crystal	space group	case	expt.	theory	remark	result
La₂O₇Si₂	C2/m	(311̄) slab, Si-terminated, with LaO beneath, from the bulk band edges	-	hybrid DFT (HSE06)	-	conduction band minimum below the vacuum level 0.47 eV
Cu₅Hf₂Zr	I4/mmm	-	-	MACE-MPA-0 (machine-learned potential)	-	frequency of the highest optical mode at Γ in the computed cell 173.8 cm^-1; formation energy referenced to the P4/mmm phases of Zr₃Cu₅ and Hf₃Cu₅ -0.990 meV per atom
Dy₂Eu₃Si₃	Cmm2	-	-	DFT (r2SCAN)	-	formation energy per atom -0.65 eV/atom
AgAu₂Ta	R3m	-	-	DFT (r2SCAN)	-	Re(ε) at 633 nm -18; imaginary permittivity ε″ at 633 nm 22
Cl₅HgNi	C2/c	-	-	r2SCAN+U+rVV10	-	energy above hull (E_hull) 144 meV per atom; ρ 4.53 g/cm3; formation energy E_f calculated with spin–orbit coupling (SOC) -0.627 eV/atom
hexagonal MoS₂ (0001) on top of tetragonal SnO (001)	-	-	-	r2SCAN+rVV10	-	W_sep 0.279 J m⁻²; smallest cross-interface atomic separation 3.81 Å; potential step due to the interface dipole 0.327 eV
AgAu4Zn2Si	R-3m	-	-	DFT (r2SCAN)	-	nearest-neighbour bond length d(Au–Si) 2.48 Å; nearest-neighbour bond length d(Au–Zn) 2.57 Å; nearest-neighbour bond length d(Ag–Zn) 2.78 Å
ReS₄Ti	P3̄m1	under 1 GPa pressure	-	rev-vdW-DF2	-	volumetric strain -2.168 %
Ag₄SSe	P4mm	-	-	DFT (r2SCAN)	-	high-frequency dielectric constant 7.71; phonon contribution to the static permittivity 4.55; refr. index 2.78; birefringence 0.319; electronic zero-frequency reflectivity R(0) 0.221; clamped-ion polarisability 23.3 Å³ per formula unit
CsF₆FeRb	I4̄m2	-	-	hybrid DFT (HSE06)	-	largest sphere-integrated Fe moment magnitude 3.26 Bohr magnetons
PdPt₆Sc	P4/mmm	-	-	DFT (r2SCAN)	-	absolute value of eQV_zz/h at the palladium nucleus 73.7 MHz; frequency of the uppermost Pd NQR line 22.1 MHz
Cl₆CsRb₅	C2/m	-	-	r2SCAN+rVV10	-	energy above hull (E_hull) 14 meV per atom; cohesion energy 3.34 eV/atom; ρ 2.96 g/cm3
Ba4SrAu2S7O	Cm	-	-	hybrid DFT (HSE06)	doubtful: it includes the strain energy of another functional's geometry	formation energy referenced to the I4/mmm phases of Ba₄SrAu₂O₈ and Ba₄SrAu₂S₈ 28.47 meV per atom
Mn₇O₂₀Sr₇	P2/m	-	-	r2SCAN+U	-	m_e* 0.95 m_0
marcasite-type RuSb2	Pnnm	-	band gap = 0.29 eV (marcasite, single crystal, electrical resistivity)	OFR2	-	theoretical bandgap energy 0.10 eV
MgMo₂O₄	Fd3̄m	(100) slab, terminated by a half-occupied layer of Mo₂O₄, with Mg beneath	-	r2SCAN+U	-	outward shift δz of outer Mo atoms with respect to mid-slab -0.42 Å; outward shift δz of outer O atoms with respect to mid-slab -0.04 Å